Calculated properties

DFT-HSE06 gives Ba$_2$Be$_2$HfO$_6$ (R$\bar{3}$m, no. 166) an atomic volume of 13.4 Å³ per atom.

PET-OMAD-S (machine-learned potential) gives B2 YZn (Pm$\bar{3}$m, no. 221) a longitudinal wave velocity of the polycrystalline aggregate of 4.122 km/s, an isotropic aggregate V$_S$ of 2.272 km/s and a Debye temperature from elastic constants of 269.8 K. In experiments on YZn (Pm-3m), the Debye temperature is 306.8 K (single crystal, from elastic constants, single-crystal elastic constants).

DFT-PBE gives V2BeAl4Si (Pmm2) an atomic volume of 13.5 Å³ per atom.

DFT-r2SCAN predicts that AlPO4 (I-4) has a mass per unit volume of 2.19 g/cm3, a formation energy with respect to competing phases of 7 meV/atom and an E$_{coh}$ of 5.91 eV/atom. As measured, AlPO4 (trigonal, P3121) has a density of 2.566 g/cm³ (293 K).

DFT-HSE06 gives NaZnAs (Pca2$_1$, no. 29) a calculated E$_g$ of 1.33 eV.

DFT-r2SCAN gives Zr$_2$CB (P$\bar{3}$m1, no. 164) a Debye temperature from elastic constants of 580.9 K.

DFT-r2SCAN gives HfAuAl (P3m1) a mass per unit volume of 11.49 g/cm3, an E$_{coh}$ of 5.03 eV/atom and a N(E$_F$) of 0.26 per eV per atom.

DFT-PBEsol predicts that AlB2-type YB$_2$ ((10$\bar{1}$0)-plane biaxial strain: -0.75%) has a lowest zone-center optical phonon frequency (negative if imaginary) of 363.8 cm^-1, an electron-phonon interaction constant lambda of 0.376 and a conduction-electron mean free path at room temperature of 10.33 nm.

DFT (LDA) gives HfAu$_2$Al (Fm$\bar{3}$m, no. 225) an E$_{form}$ of -0.59 eV/atom.

DFT-PBE predicts that HfSiC$_2$ (P3m1, no. 156) (uniaxial [1$\bar{1}$00] strain of +1%) has an atomic volume of 13.3 Å³ per atom.

DFT (LDA) gives Cu$_3$Al$_2$GaO$_6$ (C2/m, no. 12) a mixing enthalpy with respect to R$\bar{3}$m CuGaO$_2$ and R$\bar{3}$m CuAlO$_2$ of 5.668 meV/atom.

DFT (LDA) gives ε-TiH$_2$ a K$_0$ of 159 GPa. As measured, it has a bulk modulus of 146 GPa (powder, synchrotron X-ray diffraction in a diamond anvil cell to 34 GPa).